DFT results

formula & symmetry & system & theory & remark & result & measured \\
\hline
GaRhF6 & R-3 & at 600 K & r2SCAN meta-GGA & - & median free path (heat carriers) 19 nm; median speed (heat carriers) 3.6 km/s; median lifetime (heat carriers) 5.0 ps & - \\
CaPt6Ga4 & P-6m2 & (30-31) surface & r2SCAN meta-GGA & - & surface energy 1.4 J/m² & - \\
Y$_3$ScGa$_{12}$ & No. 123 & - & r2SCAN meta-GGA & - & colour CIELAB (L*) 88; colour CIELAB (a*) -3; colour CIELAB (b*) 1; colour CIELAB (C*) 3 & - \\
Fe2NiGaN & P4/mmm & - & r2SCAN meta-GGA & - & field gradient Vzz (Ga) -2.67 ×10²¹ V/m²; field gradient's asymmetry (Ga) 0.00; quadrupole coupling size (Ga) 11.0 MHz; highest NQR line (Ga) 5.51 MHz; field gradient Vzz (N) 0.99 ×10²¹ V/m²; field gradient's asymmetry (N) 0.00 & - \\
MgMnCm$_2$O$_6$ & No. 14 & - & r2SCAN+U & - & sizes of spin moments (with spin-orbit coupling, Mn) 2.60 μB; sizes of spin moments (with spin-orbit coupling, Cm) 6.21 μB & - \\
LaY$_2$Rh$_9$ & No. 166 & - & r2SCAN meta-GGA & metallic, and in good metals electrons carry most of the heat & bulk over shear modulus 3.51; longitudinal sound speed 4.93 km/s; transverse sound speed 2.24 km/s; mean sound speed 2.53 km/s; Debye temperature 290 K; minimum lattice thermal conductivity 0.78 W/(m K) & - \\
Pt4Au & C2/m & - & vdW-DF-cx & - & density of states within about 0.4 eV of the Fermi level 1.275 states/eV per atom & - \\
Si$_3$C & No. 115 & T = 300 K & r2SCAN meta-GGA & metallic, and in good metals electrons carry most of the heat; the lattice part leaves out scattering by electrons, so may be too high & lattice thermal conductivity 89 W/(m K); isotopically pure lattice thermal conductivity 94 W/(m K); lattice thermal conductivity in 100 nm grains 34 W/(m K); lattice thermal diffusivity 44 mm²/s; isochoric heat capacity 2.01 MJ/(m³ K); heat capacity weighted anharmonic linewidth percent of frequency 0.46 & - \\
W(110) on Sr-ended SrHfO3(010) (orthorhombic perovskite structure) & - & - & r2SCAN+rVV10 with HSE06 band edges & - & electron barrier 1.54 eV & - \\
AgAu$_2$Cu$_2$ & No. 12 & - & r2SCAN meta-GGA & - & density of states within about 0.4 eV of the Fermi level 0.269 states/eV per atom; highest zone-centre vibration of the computed cell 179.0 cm⁻¹; energy of mixing from Au3Cu2 and Ag3Cu2 in the C2/m structure -30.71 meV/atom & - \\
La$_4$PdO$_7$ & No. 12 & -0.5% [001] uniaxial strain & PET-OMAD-S (machine-learned potential) & - & energy relative to the unstrained cell 0.177 meV/atom; uniaxial stress, positive in tension -0.757 GPa & - \\
wurtzite-derived Zn$_2$PN$_3$ & - & - & GW (G0W0 from r2SCAN) & - & calculated band gap 4.4 eV & band gap 4.2 eV (powder, N K-edge X-ray emission and absorption spectroscopy) \\